First-principles data

At the HSE06 level, K2CdVCl6 (Fm-3m, #225) shows a calculated band gap of 2.94 eV.
According to r2SCAN, Sc3NiAg (Fmmm, #69) has a plasma frequency of 2.89 eV, a rms Fermi velocity of 2.74 ×10⁵ m/s, a resistivity times mean free path of 18.0 ×10⁻¹⁶ Ω m², a lowest plasma frequency of 2.21 eV, a highest plasma frequency of 3.84 eV and a resistivity times mean free path along best axis of 11.7 ×10⁻¹⁶ Ω m².
According to r2SCAN+rVV10, amorphous In28.1Hf9.9O62 (remark: a learned potential made the glass) has a density of 7.633 g/cm³, a Young's modulus of 116.946 GPa, a mean coordination of the cations of 5.778, a mean bond length of 2.142 Å and a formation energy of -2.336 eV/atom.
According to PBEsol+U, perovskite GdVO3 has a highest polar longitudinal frequency of 652 cm-1.
At the HSE06 level, AlSiCN (P3m1) shows a formation energy of -0.39 eV/atom.
At the r2SCAN with spin–orbit coupling level, VFe4Pd (F-43m, #216) shows an orbital moments (spins along a, V) of -0.031 μB, an orbital moments (spins along a, Fe) of 0.041 μB and an orbital moments (spins along a, Pd) of 0.037 μB.
According to r2SCAN+rVV10, C4H11N9O8 (P-1) has an electrons per atom (filled shells, C 2p) of 1.9, a band centre from the valence band top (filled shells, C 2p) of -5.73 eV, an electrons per atom (filled shells, H 1s) of 0.4, a band centre from the valence band top (filled shells, H 1s) of -7.33 eV, an electrons per atom (filled shells, O 2p) of 4.7 and a band centre from the valence band top (filled shells, O 2p) of -3.65 eV.
According to r2SCAN, the As 3d core level of zinc-blende indium arsenide (F-43m, #216) (reference: arsenic, in space group 166) has a binding energy from the valence band top of 40.14 eV, a binding energy shift of -1.56 eV, an initial state part of the shift of -1.70 eV and a screening part of the shift of 0.14 eV.
According to r2SCAN, La2CuGa (P4/mmm, #123) has a reflectance (450 nm) of 60 %, a reflectance (550 nm) of 62 %, a reflectance (633 nm) of 59 % and a reflectance (650 nm) of 59 %.
According to r2SCAN, a neutral La vacancy in hexagonal LaH3O3 (P63/m) (28-atom cell) has a mean outward shift of the defect site's first shell of neighbours of -0.234 Å and a largest shift of a host atom of 0.862 Å.
At the r2SCAN level, Ba3F8(010) surface (Cm, #8) (half a plane of BaF2 termination above F, from the bulk band edges) shows a surface electron affinity of 5.71 eV.
At the r2SCAN level, Y4Ni3Pt (Pm) shows an elastic constant (C46) of 1.2 GPa.
According to HSE06, IrPdSi2 (Pmc21, #26) has a volume of 14.4 Å³/atom.
According to r2SCAN, the (001) surface of MnGaAl (P42/mmc) (ending in half a plane of Mn over GaAl) has a moment within spheres of topmost atoms (Mn) of 3.82 μB.
According to r2SCAN, Li4BiInO6 (C2, #5) has a hole mass (at 15° from the normal to the ab plane) of 1.9 m_e, a hole mass (along b) of 3.2 m_e and a hole mass (at 15° from a) of 4.4 m_e.
At the HSE06 level, Ge2SeS (P21/m) shows a calculated band gap of 0.82 eV. Experiment gives Ge2SeS (alloy, Pnma) a band gap of 1.38 eV (polarised absorption and photoreflectance).